Simulation summary

Nb-Ga compound Nb₅Ga₃ (space group No. 140) / r2SCAN / energy of formation -0.41 eV per atom [measured: formation enthalpy = -212 kJ/mol (by direct synthesis calorimetry)]